Computed values

Within r²SCAN+rVV10, WNb$_3$ in Fm$\bar{3}$m is found to have a volume of 17.2 Å³/atom.
Within r²SCAN, Sr2CaTaO6 in C2/m is found to have a states at the Fermi level of 0.61 per eV per atom.
Within PET-OMAD-S (machine-learned potential), FeCoAl2 in Fm-3m (at 15 GPa) is found to have a bulk modulus of 250 GPa.
Within PBEsol, CoNbTi$_4$ in P4/mmm (+2.25% shear deformation between [001] and [100]) is found to have a lowest optical phonon at the zone centre (negative if imaginary) of 83.96 cm⁻¹.
monolayer WSSe (Se side down) on Cu(100) was studied in r²SCAN+rVV10 with HSE06 band edges (remark: this method failed a lab check: a barrier's change between two contacts, against spectra), where its electron barrier equals 0.849 eV and its hole barrier equals 1.081 eV.
In the lab, SnSe (Pnma) shows a = 11.501, b = 4.153, c = 4.445 Å (orthorhombic Pnma layered, 295 K, earlier experimental crystal structure, on the paper's own axes). alpha-SnSe in Pnma was studied in HSE06, where its lattice constant a equals 11.667 Å, its lattice constant b equals 4.140 Å and its lattice constant c equals 4.610 Å.
Within r²SCAN+rVV10, NiCo$_4$Sc$_5$ in P4/mmm is found to have an energy of formation of -0.36 eV/atom.
Within PBEsol, Cd$_5$S$_4$Se in Cm (uniaxially strained by +3% along [010]) is found to have an energy relative to the unstrained cell of 3.382 meV/atom and a uniaxial stress, positive in tension of 1.432 GPa.
a film of Sr(111) on Nb-terminated Nb$_2$AlC(0001) (211 MAX structure) was studied in r²SCAN+rVV10, where its work of separation equals 2.09 J/m², its work of adhesion (at most twice the metal's surface energy) equals 0.86 J/m², its contact angle equals 0 degrees and its spacing equals 3.00 Å.
beta-ReCl$_4$ (at T = 300 K) was studied in r²SCAN+rVV10, where its frequency below which heat is carried (50%) equals 32 cm-1 and its frequency below which heat is carried (90%) equals 61 cm-1.
Within HSE06, the (30$\bar{1}$) surface of CdHgSe$_2$ in Cm (outermost layer CdHgSe2, subsurface CdHgSe2, from the bulk band edges) is found to have a surface electron affinity of 5.35 eV.
Within HSE06 with spin–orbit coupling, p-type carriers in AsTeSe$_3$ in P2$_1$/m is found to have a Seebeck coefficient at 900 K (doping 1e+18 per cm³) of 5 μV/K, a Seebeck coefficient at 900 K (doping 1e+19 per cm³) of 5 μV/K, a Seebeck coefficient at 900 K (doping 1e+20 per cm³) of 4 μV/K and a Seebeck coefficient at 900 K (doping 1e+21 per cm³) of -1 μV/K.